{"compound": "YSn3", "space_group": "Pm-3m, cubic", "system": "same cell size and shape as YIn3", "method": "PBEsol", "density of states within about 0.2 eV of the Fermi energy [states/eV per atom]": 0.532, "average v_F [10⁵ m/s]": 7.438, "direction-averaged Drude plasma frequency [eV]": 7.742, "ρ_0λ averaged over transport directions [10⁻¹⁶ Ω m²]": 8.652}
{"compound": "Sc2C", "space_group": "R-3m, rhombohedral", "method": "LDA (VWN)", "density of states within about 0.2 eV of the Fermi energy [states/eV per atom]": 0.860, "average v_F [10⁵ m/s]": 1.845}
{"compound": "ScAu2", "space_group": "I4/mmm", "method": "LDA (VWN)", "density of states within about 0.2 eV of the Fermi energy [states/eV per atom]": 0.358, "average v_F [10⁵ m/s]": 5.736}
{"compound": "Sn7Ge", "space_group": "P-43m", "system": "-1.5% biaxial strain in the (110) plane", "method": "PBE", "density of states within about 0.2 eV of the Fermi energy [states/eV per atom]": 0.088, "strain energy [meV per atom]": 3.556, "average in-plane normal stress (+ tensile, − compressive) [GPa]": -1.147}
{"compound": "Ir", "experiment": "Ir (Fm-3m): product of resistivity and mean free path = 3.8 10⁻¹⁶ Ω m² (film, 295 K, by Fuchs' model, Fuchs-Sondheimer fit of resistivity against thickness)", "method": "PBE", "density of states within about 0.2 eV of the Fermi energy [states/eV per atom]": 0.960, "average v_F [10⁵ m/s]": 7.581, "direction-averaged Drude plasma frequency [eV]": 10.36, "ρ_0λ averaged over transport directions [10⁻¹⁶ Ω m²]": 3.764}
{"compound": "WMo", "space_group": "P21/m, monoclinic", "method": "PBEsol", "density of states within about 0.2 eV of the Fermi energy [states/eV per atom]": 0.516, "average v_F [10⁵ m/s]": 7.398, "direction-averaged Drude plasma frequency [eV]": 8.096}
{"compound": "zeta′-Au5Sn", "system": "+2.4% [0001] uniaxial strain", "method": "rev-vdW-DF2", "density of states within about 0.2 eV of the Fermi energy [states/eV per atom]": 0.246}
{"compound": "Pd", "space_group": "Fm-3m", "experiment": "plasma energy = 6.5 eV (crystalline, Drude fit)", "method": "PBE+SOC", "density of states within about 0.2 eV of the Fermi energy [states/eV per atom]": 2.048, "average v_F [10⁵ m/s]": 2.897, "direction-averaged Drude plasma frequency [eV]": 7.191, "ρ_0λ averaged over transport directions [10⁻¹⁶ Ω m²]": 4.241}
{"compound": "Dy2O2Te", "space_group": "I4/mmm, tetragonal", "system": "+0.75% equibiaxial strain in (001)", "method": "PBE", "density of states within about 0.2 eV of the Fermi energy [states/eV per atom]": 2.594, "DOS spin polarization near E_F [%]": -94.56, "largest single-site spin moment (m_max) [Bohr magnetons]": 4.736, "strain energy [meV per atom]": 1.097, "average in-plane normal stress (+ tensile, − compressive) [GPa]": 1.267}
{"compound": "MgSiS3", "system": "freestanding sheet", "method": "LDA", "density of states within about 0.2 eV of the Fermi energy [states/eV per atom]": 0.328}
{"compound": "BaSi2", "space_group": "R-3m, rhombohedral", "method": "r2SCAN", "density of states within about 0.2 eV of the Fermi energy [states/eV per atom]": 0.307, "average v_F [10⁵ m/s]": 3.674, "direction-averaged Drude plasma frequency [eV]": 1.965, "ħω_p,c [eV]": 2.074, "ρ_0λ averaged over transport directions [10⁻¹⁶ Ω m²]": 49.89, "bulk resistivity × MFP, basal plane [10⁻¹⁶ Ω m²]": 50.27}
{"compound": "2H-Ag", "system": "+3% [1-100] uniaxial strain", "method": "PBE", "density of states within about 0.2 eV of the Fermi energy [states/eV per atom]": 0.285, "average v_F [10⁵ m/s]": 13.03}
{"compound": "PtCu2Al", "space_group": "P-3m1", "method": "RPBE", "density of states within about 0.2 eV of the Fermi energy [states/eV per atom]": 0.432, "average v_F [10⁵ m/s]": 6.046}
{"compound": "C15 KBi2", "method": "optB88-vdW", "remark": "doubtful", "density of states within about 0.2 eV of the Fermi energy [states/eV per atom]": 0.316}
{"compound": "Pt2Si", "space_group": "I4/mmm", "system": "+2.25% shear strain between [100] and [001]", "method": "r2SCAN", "density of states within about 0.2 eV of the Fermi energy [states/eV per atom]": 0.236, "average v_F [10⁵ m/s]": 11.11, "direction-averaged Drude plasma frequency [eV]": 7.396, "ρ_0λ averaged over transport directions [10⁻¹⁶ Ω m²]": 10.89, "strain energy [meV per atom]": 1.639, "stress in shear [GPa]": 1.464}
{"compound": "hcp Cd", "space_group": "P63/mmc, hexagonal", "method": "PW91", "density of states within about 0.2 eV of the Fermi energy [states/eV per atom]": 0.241, "average v_F [10⁵ m/s]": 13.55}
{"compound": "TiNiSi2", "space_group": "Pmmn", "system": "(100) surface, 5.8 Å film", "method": "PBE", "density of states within about 0.2 eV of the Fermi energy [states/eV per atom]": 0.537}
{"compound": "bcc Ta", "experiment": "plasma energy = 7.2 eV (295 K, Drude fit)", "method": "PBE", "density of states within about 0.2 eV of the Fermi energy [states/eV per atom]": 1.352, "average v_F [10⁵ m/s]": 5.868, "direction-averaged Drude plasma frequency [eV]": 8.725, "ρ_0λ averaged over transport directions [10⁻¹⁶ Ω m²]": 4.279}
{"compound": "Ba-I", "system": "pressure: 1.5 GPa", "experiment": "Ba (Im-3m) at ambient pressure: C11 = 12.6 GPa (single crystal), C12 = 8 GPa (single crystal); Ba (bcc, Im-3m) at ambient pressure: shear modulus = 4.86 GPa (298 K, annealed), Young's modulus = 12.7 GPa", "method": "LDA", "density of states within about 0.2 eV of the Fermi energy [states/eV per atom]": 1.296, "average v_F [10⁵ m/s]": 4.103, "Hill shear modulus [GPa]": 7.17, "aggregate Young's modulus Y (VRH) [GPa]": 18.20, "elastic constant C11 [GPa]": 16.60, "elastic constant C12 [GPa]": 11.37}
{"compound": "rocksalt NbC", "system": "+2% equibiaxial strain in (001)", "method": "r2SCAN", "density of states within about 0.2 eV of the Fermi energy [states/eV per atom]": 0.369, "average v_F [10⁵ m/s]": 8.199, "direction-averaged Drude plasma frequency [eV]": 7.480, "unscreened plasma energy in the basal plane [eV]": 7.432, "ħω_p,c [eV]": 7.577, "ρ_0λ averaged over transport directions [10⁻¹⁶ Ω m²]": 7.282}
{"compound": "Ti2VC3", "space_group": "I4/mmm, tetragonal", "method": "r2SCAN", "density of states within about 0.2 eV of the Fermi energy [states/eV per atom]": 0.334}
{"compound": "Li2F", "space_group": "P-3m1, trigonal", "system": "same cell size and shape as Ag2F", "method": "PBEsol", "density of states within about 0.2 eV of the Fermi energy [states/eV per atom]": 0.139, "direction-averaged Drude plasma frequency [eV]": 4.085, "unscreened plasma energy in the basal plane [eV]": 4.928, "ħω_p,c [eV]": 1.215, "ρ_0λ averaged over transport directions [10⁻¹⁶ Ω m²]": 23.92, "bulk resistivity × MFP, basal plane [10⁻¹⁶ Ω m²]": 16.43}
{"compound": "rhombohedral Sb", "space_group": "R-3m, rhombohedral", "system": "pressure: 0.5 GPa", "method": "PBE+SOC", "remark": "doubtful", "density of states within about 0.2 eV of the Fermi energy [states/eV per atom]": 0.059}
{"compound": "YAuSn", "space_group": "P63mc, hexagonal", "method": "PBEsol+SOC", "density of states within about 0.2 eV of the Fermi energy [states/eV per atom]": 0.147}
{"compound": "PtAl2", "space_group": "Fm-3m, cubic", "system": "same cell size and shape as PtSn2", "method": "LDA", "density of states within about 0.2 eV of the Fermi energy [states/eV per atom]": 0.459, "average v_F [10⁵ m/s]": 9.171}
{"compound": "fluorite-type LuH2", "method": "LDA", "density of states within about 0.2 eV of the Fermi energy [states/eV per atom]": 0.193, "average v_F [10⁵ m/s]": 7.104, "direction-averaged Drude plasma frequency [eV]": 5.143, "ρ_0λ averaged over transport directions [10⁻¹⁶ Ω m²]": 13.51}
{"compound": "CuCrTe2", "space_group": "P-4m2, tetragonal", "method": "PBEsol", "density of states within about 0.2 eV of the Fermi energy [states/eV per atom]": 0.484, "average v_F [10⁵ m/s]": 4.060, "DOS spin polarization near E_F [%]": 99.54, "largest single-site spin moment (m_max) [Bohr magnetons]": 3.149}
{"compound": "ε-TaN", "space_group": "P-62m, hexagonal", "system": "+1.5% [11-20]/[1-100] shear strain", "method": "PBEsol", "density of states within about 0.2 eV of the Fermi energy [states/eV per atom]": 0.096, "direction-averaged Drude plasma frequency [eV]": 3.252, "ρ_0λ averaged over transport directions [10⁻¹⁶ Ω m²]": 34.59, "strain energy [meV per atom]": 1.321, "stress in shear [GPa]": 2.514}
{"compound": "Ti2CN", "space_group": "P4/mmm, tetragonal", "system": "same cell size and shape as Zr2CN", "method": "PBE", "density of states within about 0.2 eV of the Fermi energy [states/eV per atom]": 0.432, "average v_F [10⁵ m/s]": 4.727}
{"compound": "rocksalt ZrB", "space_group": "Fm-3m, cubic", "method": "LDA", "density of states within about 0.2 eV of the Fermi energy [states/eV per atom]": 0.570, "average v_F [10⁵ m/s]": 6.502}
{"compound": "CsCl-type AuZn", "method": "PBEsol", "density of states within about 0.2 eV of the Fermi energy [states/eV per atom]": 0.232, "average v_F [10⁵ m/s]": 14.81, "direction-averaged Drude plasma frequency [eV]": 9.469, "ρ_0λ averaged over transport directions [10⁻¹⁶ Ω m²]": 8.177}
{"compound": "In2GaP3", "space_group": "P-3m1, trigonal", "method": "PBEsol", "density of states within about 0.2 eV of the Fermi energy [states/eV per atom]": 0.491, "Hill shear modulus [GPa]": 37.80, "aggregate Young's modulus Y (VRH) [GPa]": 99.31, "elastic constant C11 [GPa]": 132.6, "elastic constant C12 [GPa]": 61.27, "elastic constant C13 [GPa]": 71.78}